Calculated properties

calcite-type manganese carbonate
functional: r2SCAN+U
formation energy from the elements: -1.85 eV per atom
expt.: formation enthalpy = -213.9 kcal/mol, or -1.855 eV/atom (crystalline)

strontium orthostannate [Cmce]
functional: HSE06
calculated band gap E_g: 4.67 eV
expt.: optical gap = 4.6 eV (roughly, at an unstated temperature, by optical absorption)